DFT results

formula & symmetry & system & theory & remark & result & lab value \\
\hline
Zn3Mg2SeS4 & I-4m2, No. 119 & N substituting for S, 4f site at (0, 0.5, 0.64) & r2SCAN with HSE06 band edges & - & PL FWHM (300 K, electron capture, initial charge 0) 0.41 eV & - \\
BaSeO4 & P21/c & - & r2SCAN & - & volume 16.6 A^3/atom & BaSeO4 (Pnma): volume 15.65 Å³/atom (diffraction) \\
Sc4CSe2S & Cmmm, No. 65 & - & HSE06 & - & formation energy -1.60 eV/atom & - \\
Hg2GeSe4 & I-4, No. 82 & temp. 300 K & r2SCAN+rVV10 & - & κ_L 1.1 W m⁻¹ K⁻¹; k_L (no isotope scattering) 1.1 W m⁻¹ K⁻¹; κ_ph with boundary scattering for 100 nm grains 0.66 W m⁻¹ K⁻¹; phonon thermal diffusivity D_ph 0.72 mm²/s; C_V per unit volume 1.50 MJ/(m³ K); mode-heat-capacity-weighted average anharmonic linewidth as a percentage of frequency 3.7 & - \\
Pt3Ge5 & P21, No. 4 & ISPIN = 1 & r2SCAN & - & formation energy -0.37 eV/atom & - \\
Sr2BaAs2 & P-3m1, No. 164 & Sr self-interstitial, at the defect's most favorable μ limit & r2SCAN+rVV10 with HSE06 band edges & further charges may be stable & formation energy with the Fermi level at midgap 0.50 eV & - \\
ReNa2O3 & P63/mcm, No. 193 & - & r2SCAN & - & Na phonon band center 195 cm⁻¹; Re phonon band center 201 cm⁻¹; O phonon band center 434 cm⁻¹ & - \\
V5Si3B & P63/mcm, No. 193 & - & r2SCAN & - & ε_2^inter(0.5 eV) 102; ε_2^inter(0.75 eV) 63; ε_2^inter(1 eV) 35; ε_2^inter(1.25 eV) 29; ε_2^inter(1.5 eV) 26; ε_2^inter(2 eV) 18 & - \\
TaCoSmNaO6 & Pmn21, No. 31 & - & r2SCAN, of the electrons alone, at long wavelengths & - & birefringence 0.154; refractive index 2.473 & - \\
ScZrLa2Ge2 & Immm, No. 71 & under 2 GPa pressure & r2SCAN & - & volume 25.0 A^3/atom & - \\
C8H9N3O2S2 & P-1 & - & HSE06 & - & computed smallest valence-to-conduction band separation at the same k-point 3.55 eV; computed band gap in the presence of spin-orbit coupling 3.53 eV & - \\
amorphous Te-As-Ge (40 at.% As and 10 at.% Ge, balance Te) & - & - & r2SCAN+rVV10 & a learned potential made the glass & electronic dielectric constant 16.4; static dielectric constant 28.2 & - \\